terbium titanium silicide TbTiSi [P4/nmm] by r2SCAN → V/N 20.8 Å³/atom; vs measured: volume = 20.44 Å³/atom (diffraction)
LaPt₂Al₃ intermetallic [C2/m] by r2SCAN → distance between the nearest platinum and aluminum atoms 2.45 Å, distance between the nearest lanthanum and platinum atoms 3.13 Å, distance between the nearest lanthanum and aluminum atoms 3.21 Å